Simulation summary

the study of a defect in DD-RSH-CAM (with r2SCAN+rVV10's lattice and size correction) run on Sr2C3 (C2/m, No. 12), vacancy on the C sublattice finished: donor level below the CBM (DD-RSH-CAM) = 0.38 eV, distance of the deepest V_C defect level from a band edge, calculated with DD-RSH-CAM = 0.78 eV
r2SCAN+rVV10 shifted to the HSE06 gap run on Cs3LiPu2Se6 (C2/m, No. 12) finished: refractive index in the long-wavelength limit = 2.59, optical dielectric constant = 6.69, n(589 nm) = 2.46, double refraction at long wavelengths = 0.502, refractive-index anisotropy at 589 nm = 0.100, photon energy at which the direct absorption coefficient reaches 1 μm⁻¹ = 1.38 eV
SOGGA run on IrAu3 (I4/mmm, No. 139) finished: calculated bandgap = 0.00 eV
r2SCAN meta-GGA run on fergusonite-type europium orthotantalate finished: magnetization M = 1.00 Bohr magnetons per atom
HSE06 hybrid DFT run on C4H8CuF2N2O2 (P21/c, No. 14) finished: maximum absolute site-projected moment within Cu spheres = 0.81 μB; vs expt.: ordered moment 0.6 μB (for Cu, at 0.3 K, by neutron diffraction, on a deuterated crystal)
r2SCAN+rVV10 run on CsNaZn2Br6 (C2/c) finished: E_f = -1.35 eV per atom
r2SCAN+rVV10 with HSE06 band edges run on BaTb2S4 (Pnma, No. 62), vacancy on the Tb sublattice, 4c (0.07, 0.25, 0.39) (remark: further charges may be stable; 4f levels left out) finished: charge-state transition level (3+/+) referenced to the VBM = 0.20 eV, charge-state transition level (3+/+) under the CBM = 2.38 eV, charge-state transition level (+/-) referenced to the VBM = 0.87 eV, charge-state transition level (+/-) under the CBM = 1.71 eV, charge-state transition level (-/2-) referenced to the VBM = 1.18 eV, charge-state transition level (-/2-) under the CBM = 1.40 eV
HISS run on Au3Cu7 (C2/m, No. 12) finished: D(E) averaged from about 0.2 eV below to about 0.2 eV above EF = 0.209 states/eV per atom
r2SCAN meta-GGA run on ScHfCoNi (F-43m, No. 216) finished: magnitude of the spin contribution to the cobalt magnetic moment in the presence of SOC = 1.41 μB, magnitude of the spin contribution to the nickel magnetic moment in the presence of SOC = 0.53 μB
r2SCAN meta-GGA run on LaYScZn (P4mm, No. 99) (remark: metallic, and in good metals electrons carry most of the heat) finished: ratio of bulk to shear moduli (K/G) = 1.34, longitudinal wave velocity = 4.16 km/s, sound velocity vT (shear mode) = 2.55 km/s, mean sound velocity vm = 2.81 km/s, characteristic Debye temperature Θ = 280 K, κL,min = 0.58 W/(m K)
r2SCAN meta-GGA run on ScFeRu2 (Fm-3m, No. 225) finished: bulk modulus = 185 GPa
HSE06, corrected for spin-orbit coupling run on neodymium ditelluride (P4/nmm, No. 129) (remark: 4f levels left out) finished: calculated bandgap = 0.00 eV; vs expt.: band gap 0.48 eV
r2SCAN meta-GGA run on BaAgSeF (P4/nmm) (remark: without LO-TO splitting) finished: top zone-centre optical mode = 267 cm⁻¹
r2SCAN meta-GGA run on Sr3Zn4Ge2 (C2/m, No. 12) finished: second-order elastic constant C46 = -6.0 GPa
HSE06 hybrid DFT run on Sn2Sb2Se5 (P-3m1, No. 164) finished: calculated minimum direct energy gap = 0.38 eV
r2SCAN meta-GGA run on Ag3Zn3Al2 (C2/m, No. 12) finished: electron occupation of the 4d subshell per silver atom = 9.8, barycentre of the filled part of the Ag 4d band referenced to the Fermi energy = -5.73 eV, electron occupation of the 3d subshell per zinc atom = 10, barycentre of the filled part of the Zn 3d band referenced to the Fermi energy = -7.99 eV, electron occupation of the 3p subshell per aluminum atom = 2.9, barycentre of the filled part of the Al 3p band referenced to the Fermi energy = -4.09 eV